Calculated properties

formula; symmetry; case; theory; remark; result; measured
HfSnO4; Cmmm; -; Boltzmann equation in the hybrid HSE06; -; "HSE06 BTE fraction of phonon thermal conductivity arising from intermode tunneling at 300 K 1.08 %; lattice thermal conductivity anisotropy κ_max/κ_min at 300 K (HSE06) 1.88; smallest eigenvalue of the HSE06 κ_l tensor at 300 K 25.55 W/(m K); mean fractional phonon linewidth ⟨Γ/ω⟩ at T = 300 K from HSE06 1.0 %; mean phonon thermal conductivity at 300 K from Boltzmann transport with the HSE06 hybrid functional 33.86 W/(m K)"; -
LiY3MgAs4; #160; -; r2SCAN+rVV10; -; volume 22.7 Å³ per atom; -
Hf2ZrN2; #166; -; PBEsol with spin–orbit coupling; -; "root-mean-square Fermi velocity 0.39 ×10⁶ m/s; ħω_ln 25 meV; λ-weighted rms phonon frequency √⟨ω²⟩ 38 meV; λ⟨ω²⟩ 490 meV²; energy below which phonons contribute 50% of the EPC constant λ 20 meV; maximum phonon energy 65 meV"; -
wurtzstannite Cu2HgGeS4; -; -; r2SCAN shifted to the HSE06 gap; -; "computed blueshift of the absorption onset from the bandgap 0.04 eV; direct optical absorption onset E_onset at 10 μm⁻¹ 2.43 eV; α at 589 nm (direct transitions only) 6.7 per μm; ideal PCE at 0.5 μm absorber thickness (direct transitions only) 31.7 %"; -
K2IrCl4F2; #139; -; r2SCAN meta-GGA; -; "density of states effective mass for electrons 20 m_e; effective conduction band density of states (300 K) 2.2e+21 cm⁻³; energy distance to the next-lowest conduction band with the same spin orientation 1.61 eV; effective hole mass 4.2 m_e; m*_DOS,h 5.1 m_e; valence band effective density of states N_v at 300 K 2.9e+20 cm⁻³"; -
AgCrSnS4; #74; -; r2SCAN meta-GGA; -; "vibrational Helmholtz free energy at 50 K 39 meV/atom; vibrational Helmholtz free energy at 100 K 36 meV/atom; vibrational Helmholtz free energy at 200 K 20 meV/atom; vibrational Helmholtz free energy at 298 K -6 meV/atom; vibrational Helmholtz free energy at 600 K -126 meV/atom; vibrational Helmholtz free energy at 1000 K -344 meV/atom"; -
Rb2K2BeP2; #166; -; r2SCAN+rVV10; -; "B/G 2.65; longitudinal acoustic velocity 3.55 km/s; v_t 1.78 km/s; mean acoustic wave velocity 2.00 km/s; characteristic Debye temperature Θ 184 K; minimal lattice thermal conductivity (k_min) 0.38 W/(m K)"; -
Cs2PbYbCl6; #225; -; r2SCAN+rVV10; -; "energy above the convex hull 26 meV/atom; energy of cohesion 3.69 eV/atom; crystal density 4.28 g/cm3; spin-orbit-corrected formation energy per atom -2.175 eV/atom"; -
Sr2Mg17; #194; -; r2SCAN meta-GGA; -; "hyperbolic window width 0.00 eV; absorptive part ε_2 of the interband dielectric function averaged from 800 to 2500 nm 52"; -
LuNiC2; #38; -; r2SCAN meta-GGA; -; "Bader volume averaged over Lu sites 12.7 Å³; Bader volume averaged over Ni sites 11.9 Å³; Bader volume averaged over C sites 10.5 Å³"; -
Fr2Li3I5; C2/m; -; r2SCAN+rVV10; -; "⟨q_Bader⟩(Fr) 0.82 e; ⟨q_Bader⟩(Li) 0.90 e; ⟨q_Bader⟩(I) -0.87 e"; -
PaOSeI; #160; -; r2SCAN+rVV10; -; "in-plane (ab) electron effective mass 9.2 m_e; effective mass of electrons along the crystallographic c axis 5.7 m_e"; -
Rb2CdSnCl6; #148; -; HSE06 hybrid DFT; -; "computed lowest direct bandgap 3.61 eV; computed electronic band gap E_g with SOC included 2.93 eV; computed smallest same-k valence-to-conduction gap with SOC 3.58 eV"; -
Mg2Si; Fm-3m; -1% uniaxial strain along [111]; WC; -; volume 21.1 Å³ per atom; unstrained Mg2Si (Fm-3m): volume = 21.22 Å³/atom (diffraction)
In2Al3N5; #160; 15 GPa; r2SCAN meta-GGA; -; volumetric strain -7.142 %; -
CaGeN; #129; under uniaxial strain of +2% in the [001] direction; DFT (PBEsol); without LO-TO splitting; highest phonon wavenumber at q = 0 (without LO–TO splitting) 698 cm^-1; -